Computed values

Compound  Symmetry  System  experiment  Functional  Result
TiN (titanium(III) nitride)  P-6m2  -  -  PBEsol+DMFT  long-time d-shell moment in the paramagnet (maximum over sites) 0.222 Bohr magnetons; largest equal-time local magnetic moment of any d shell 1.431 Bohr magnetons; m*/m_band 1.296
Zr2Cu2In  Cmmm  -  -  r2SCAN meta-GGA  shortest Cu–Cu bond length 2.46 angstrom; shortest Cu–In distance 2.67 angstrom; shortest Zr–Cu distance 2.77 angstrom
YNi2Ga5  Immm  -  -  r2SCAN meta-GGA  unscreened free-electron (Drude) plasma energy 5.25 eV; smallest eigenvalue of the unscreened plasma frequency tensor 4.82 eV; position of the lowest plasmon resonance 14.62 eV; absorptance averaged over the solar spectrum in the opaque limit 40 %; light transmittance τ_v of a 10 nm layer 18 %; width of the hyperbolic region 0.00 eV
chalcopyrite copper indium selenide  -  1 GPa  CuInSe2 (I-42d) at ambient pressure: volume = 24.24 Å³/atom (diffraction)  DFT (PBEsol)  average volume per atom 23.7 Å³ per atom
MgPdO3  R-3  temperature: 300  -  Boltzmann equation in PET-MAD, on a structure that the potential relaxed and DFT didn't  MLIP-BTE ⟨κ_lat⟩ at room temperature 20.27 W/m-K; κ_L along the highest-κ_L direction (BTE, MLIP, 300 K) 22.40 W/m-K; lowest principal lattice thermal conductivity (LTC) at room temperature from a phonon BTE calculation with a machine learning potential (MLP) 16.03 W/m-K; MLIP-based Boltzmann-transport lattice thermal conductivity anisotropy (highest/lowest direction) at room temperature 1.40; average isotopically pure lattice thermal conductivity at room temperature (BTE, machine-learning potential) 20.83 W/m-K; average phonon broadening relative to mode frequency at room temperature from the BTE with a machine-learning force field 0.86 %
CaPb2S3  I4/mmm  -  -  WC  harmonic mean of the directional hole effective masses 0.194 m_0
Sc3Ni2Si3  Cmcm  -  -  DFT (PBE)  heat of formation -0.88 eV/atom
Sn4HgSe5  I4/mmm  -  -  GAM  heat of formation -0.23 eV/atom